First-principles data

Task: estimate the DFT-PBEsol result for BaCo<sub>2</sub>P<sub>2</sub> in I4/mmm (remark: the magnetic order is undecided).
Answer: highest magnetic moment on any atom 0.23 μB, magnetisation μ<sub>0M</sub> 0.07 T, magnitude of the spin polarisation P at the Fermi energy 27 % and ferromagnetic stabilization energy relative to the lowest competing magnetic order 0.0 meV per magnetic atom

Task: estimate the DFT-PBE result for tetragonal Heusler GaMnPt<sub>2</sub>.
Answer: highest magnetic moment on any atom 3.74 μB, magnetisation μ<sub>0M</sub> 0.00 T, magnitude of the spin polarisation P at the Fermi energy 0.0 % and ferromagnetic stabilization energy relative to the lowest competing magnetic order -27 meV per magnetic atom

Q: What does DFT-r2SCAN give for BiCuF<sub>6</sub> in C2/m?
A: The highest magnetic moment on any atom is 1.19 μB, the magnetisation μ<sub>0M</sub> is 0.00 T and the ferromagnetic stabilization energy relative to the lowest competing magnetic order is -25 meV per magnetic atom.

Task: estimate the DFT-PBE result for NiAs-type CrTe.
Answer: highest magnetic moment on any atom 3.64 μB, magnetisation μ<sub>0M</sub> 0.97 T, magnitude of the spin polarisation P at the Fermi energy 36 % and ferromagnetic stabilization energy relative to the lowest competing magnetic order 13 meV per magnetic atom
As measured, CrTe (P63/mmc) has an ordered moment of 2.45 μB (NiAs type, for Cr) and a saturation magnetisation of 0.302 T (298 K).

Q: What does DFT-r2SCAN give for BaSnMo2O6 in R3m (remark: the magnetic order is undecided)?
A: The highest magnetic moment on any atom is 0.83 μB, the magnetisation μ<sub>0M</sub> is 0.04 T and the magnitude of the spin polarisation P at the Fermi energy is 2 %.

Task: estimate the r²SCAN+rVV10 result for VCl3 in P63/mcm (remark: the magnetic order is undecided).
Answer: highest magnetic moment on any atom 1.63 μB and magnetisation μ<sub>0M</sub> 0.00 T

Task: estimate the DFT-r2SCAN result for Ir<sub>3</sub>Si<sub>4</sub>V<sub>9</sub> in P-4m2.
Answer: highest magnetic moment on any atom 0.53 μB, magnetisation μ<sub>0M</sub> 0.00 T, magnitude of the spin polarisation P at the Fermi energy 0.0 % and ferromagnetic stabilization energy relative to the lowest competing magnetic order -7.7 meV per magnetic atom

Q: What does DFT-r2SCAN give for Fe<sub>3</sub>Mn<sub>4</sub>O<sub>12</sub>Pb in Im-3?
A: The highest magnetic moment on any atom is 3.65 μB, the magnetisation μ<sub>0M</sub> is 0.00 T, the magnitude of the spin polarisation P at the Fermi energy is 100 % and the ferromagnetic stabilization energy relative to the lowest competing magnetic order is -87 meV per magnetic atom.

Task: estimate the DFT-r2SCAN result for Co<sub>4</sub>MgY<sub>2</sub>Zn in Pmm2.
Answer: highest magnetic moment on any atom 1.89 μB, magnetisation μ<sub>0M</sub> 0.53 T, magnitude of the spin polarisation P at the Fermi energy 8 % and ferromagnetic stabilization energy relative to the lowest competing magnetic order 6 meV per magnetic atom

Task: estimate the DFT-r2SCAN result for MnO<sub>5</sub>Sr<sub>4</sub> in P2<sub>1</sub>/m.
Answer: highest magnetic moment on any atom 3.86 μB, magnetisation μ<sub>0M</sub> 0.00 T and ferromagnetic stabilization energy relative to the lowest competing magnetic order -103 meV per magnetic atom

Task: estimate the r²SCAN+U result for Mn<sub>3</sub>O<sub>12</sub>Te<sub>4</sub> in P-1.
Answer: highest magnetic moment on any atom 4.23 μB, magnetisation μ<sub>0M</sub> 0.00 T and ferromagnetic stabilization energy relative to the lowest competing magnetic order -6 meV per magnetic atom

Q: What does r²SCAN+U give for CoF<sub>6</sub>K<sub>3</sub> in P-1 (remark: the magnetic order is undecided)?
A: The highest magnetic moment on any atom is 3.15 μB, the magnetisation μ<sub>0M</sub> is 0.00 T and the ferromagnetic stabilization energy relative to the lowest competing magnetic order is 0.0 meV per magnetic atom.

Q: What does DFT-PBE give for AlO<sub>3</sub>V in R3c?
A: The highest magnetic moment on any atom is 1.52 μB, the magnetisation μ<sub>0M</sub> is 0.49 T, the magnitude of the spin polarisation P at the Fermi energy is 100 % and the ferromagnetic stabilization energy relative to the lowest competing magnetic order is 29 meV per magnetic atom.

Q: What does r²SCAN+rVV10 give for CsFeO<sub>2</sub> in I-42d?
A: The highest magnetic moment on any atom is 3.47 μB, the magnetisation μ<sub>0M</sub> is 0.00 T and the ferromagnetic stabilization energy relative to the lowest competing magnetic order is -494.9 meV per magnetic atom.
Experimentally, CsFeO2 (Pbca) has an ordered moment of 3.9 μB (for Fe, neutron powder diffraction).

Task: estimate the DFT-r2SCAN result for N<sub>2</sub>NiTh in Cmcm (remark: the magnetic order is undecided).
Answer: highest magnetic moment on any atom 0.09 μB, magnetisation μ<sub>0M</sub> 0.03 T, magnitude of the spin polarisation P at the Fermi energy 65 % and ferromagnetic stabilization energy relative to the lowest competing magnetic order 3 meV per magnetic atom

Q: What does r²SCAN+U give for TlSr2CoO5 in P4/mmm?
A: The highest magnetic moment on any atom is 2.76 μB, the magnetisation μ<sub>0M</sub> is 0.00 T and the ferromagnetic stabilization energy relative to the lowest competing magnetic order is -2.5 meV per magnetic atom.

Q: What does r²SCAN+rVV10 give for CrH<sub>5</sub>N<sub>2</sub> in Cmcm?
A: The highest magnetic moment on any atom is 2.11 μB, the magnetisation μ<sub>0M</sub> is 0.00 T and the ferromagnetic stabilization energy relative to the lowest competing magnetic order is -124 meV per magnetic atom.

Task: estimate the DFT-r2SCAN result for AuSnF8 in C2/m.
Answer: highest magnetic moment on any atom 0.46 μB, magnetisation μ<sub>0M</sub> 0.00 T and ferromagnetic stabilization energy relative to the lowest competing magnetic order -8 meV per magnetic atom

Task: estimate the r²SCAN+U result for BaFeBO₄ in No. 149.
Answer: highest magnetic moment on any atom 3.70 μB, magnetisation μ<sub>0M</sub> 0.00 T and ferromagnetic stabilization energy relative to the lowest competing magnetic order -105.4 meV per magnetic atom

Q: What does DFT-PBE give for B<sub>3</sub>FeV in Cmcm?
A: The highest magnetic moment on any atom is 0.99 μB, the magnetisation μ<sub>0M</sub> is 0.00 T, the magnitude of the spin polarisation P at the Fermi energy is 0.0 % and the ferromagnetic stabilization energy relative to the lowest competing magnetic order is -2 meV per magnetic atom.

Task: estimate the DFT-r2SCAN result for AsFeLi in Pnma.
Answer: highest magnetic moment on any atom 2.91 μB, magnetisation μ<sub>0M</sub> 0.00 T, magnitude of the spin polarisation P at the Fermi energy 0.0 % and ferromagnetic stabilization energy relative to the lowest competing magnetic order -189 meV per magnetic atom

Q: What does DFT-r2SCAN give for FeTa<sub>2</sub>W in Fm-3m (remark: the magnetic order is undecided)?
A: The highest magnetic moment on any atom is 1.66 μB, the magnetisation μ<sub>0M</sub> is 0.00 T, the magnitude of the spin polarisation P at the Fermi energy is 0.0 % and the ferromagnetic stabilization energy relative to the lowest competing magnetic order is -3.2 meV per magnetic atom.

Q: What does DFT-r2SCAN give for SrMnP2 in Cmme?
A: The highest magnetic moment on any atom is 3.39 μB, the magnetisation μ<sub>0M</sub> is 0.00 T and the ferromagnetic stabilization energy relative to the lowest competing magnetic order is -174 meV per magnetic atom.

Q: What does DFT-r2SCAN give for MnB4O6N in I-4m2?
A: The highest magnetic moment on any atom is 3.26 μB and the magnetisation μ<sub>0M</sub> is 0.49 T.

Q: What does DFT-r2SCAN give for NiMnCl4 in Fdd2?
A: The highest magnetic moment on any atom is 4.38 μB, the magnetisation μ<sub>0M</sub> is 0.00 T and the ferromagnetic stabilization energy relative to the lowest competing magnetic order is -72 meV per magnetic atom.

Task: estimate the DFT-r2SCAN result for As<sub>2</sub>BaMnPd in P4/mmm.
Answer: highest magnetic moment on any atom 3.99 μB, magnetisation μ<sub>0M</sub> 0.00 T, magnitude of the spin polarisation P at the Fermi energy 0.0 % and ferromagnetic stabilization energy relative to the lowest competing magnetic order -392 meV per magnetic atom

Task: estimate the DFT-PBE result for Br<sub>4</sub>CrCs<sub>2</sub> in Cmce.
Answer: highest magnetic moment on any atom 3.53 μB, magnetisation μ<sub>0M</sub> 0.17 T and ferromagnetic stabilization energy relative to the lowest competing magnetic order 0.0 meV per magnetic atom

Q: What does DFT-r2SCAN give for GdSiZn in P6<sub>3</sub>/mmc?
A: The highest magnetic moment on any atom is 7.20 μB, the magnetisation μ<sub>0M</sub> is 1.46 T, the magnitude of the spin polarisation P at the Fermi energy is 42 % and the ferromagnetic stabilization energy relative to the lowest competing magnetic order is 20 meV per magnetic atom.

Task: estimate the DFT-PBE result for Sc3Te in Pm-3m.
Answer: highest magnetic moment on any atom 0.43 μB, magnetisation μ<sub>0M</sub> 0.24 T, magnitude of the spin polarisation P at the Fermi energy 6 % and ferromagnetic stabilization energy relative to the lowest competing magnetic order 11 meV per magnetic atom

Q: What does DFT-r2SCAN give for Br<sub>2</sub>HfNTi in P3m1?
A: The highest magnetic moment on any atom is 0.38 μB, the magnetisation μ<sub>0M</sub> is 0.00 T, the magnitude of the spin polarisation P at the Fermi energy is 0.0 % and the ferromagnetic stabilization energy relative to the lowest competing magnetic order is -6 meV per magnetic atom.

Task: estimate the DFT-r2SCAN result for Rb₂LiVCl₆ in No. 166.
Answer: highest magnetic moment on any atom 1.73 μB and magnetisation μ<sub>0M</sub> 0.00 T

Task: estimate the DFT-PBE result for Mn4Al4C in I4/mmm.
Answer: highest magnetic moment on any atom 1.54 μB, magnetisation μ<sub>0M</sub> 0.73 T, magnitude of the spin polarisation P at the Fermi energy 43 % and ferromagnetic stabilization energy relative to the lowest competing magnetic order 0.0 meV per magnetic atom